| Compound | Symmetry | Case | Method | Remark | Result | lab value |
|---|---|---|---|---|---|---|
| PtTeSe/PtSSe van der Waals heterostructure | - | - | HSE06 with r²SCAN's spin-orbit shift | - | calculated band gap Eg of PtSSe 2.11 eV; calculated band gap Eg of PtTeSe 1.13 eV | - |
| K5AuO2I2 | Pbam, orthorhombic | - | r²SCAN+rVV10 | - | V/N 27.1 Å^3/atom | volume = 27.84 Å³/atom (diffraction) |
| Ge2ON2 | Cmc21 | Ge vacancy | r²SCAN with HSE06 band edges | further charges may be stable | number of unpaired electrons in the +2 charge state 0.00; number of unpaired electrons in the +1 charge state 1; number of unpaired electrons in the 0 charge state 0.00; number of unpaired electrons in the -2 charge state 0.00; number of unpaired electrons in the -4 charge state 0.00 | - |
| Rb2Y2PaTe6 | C2/m, monoclinic | - | r²SCAN+rVV10 | - | net spin moment 0.09 μB/atom | - |
| NbMoCr4 | F-43m, cubic | neutral Cr vacancy defect, 24 atoms per supercell | PBEsol | - | density of electronic states g(E) within roughly 0.4 eV on either side of the Fermi level 1.179 states/eV per atom | - |
| La4Ag2N | C2/m, monoclinic | - | r²SCAN | - | E_form -0.60 eV per atom | - |
| C2H3ClCuN | Pnma, orthorhombic | - | r²SCAN+rVV10 | - | magnitude of the N quadrupole coupling constant 2.41 MHz; highest-frequency N NQR line 1.82 MHz; principal component of the electric field gradient at the chlorine site -3.93 ×10²¹ V/m²; Cl quadrupolar asymmetry parameter ηQ 0.47; magnitude of the Cl quadrupole coupling constant 7.76 MHz; highest-frequency Cl NQR line 4.02 MHz | - |
| I-42d CdSnAs2(110) on I-42d AgGaTe2(110) | - | - | HSE06 | not checked against measurements | valence band discontinuity ΔEv (positive if higher in CdSnAs2) -0.02 eV; conduction band discontinuity ΔEc (positive if higher in CdSnAs2) -0.90 eV | - |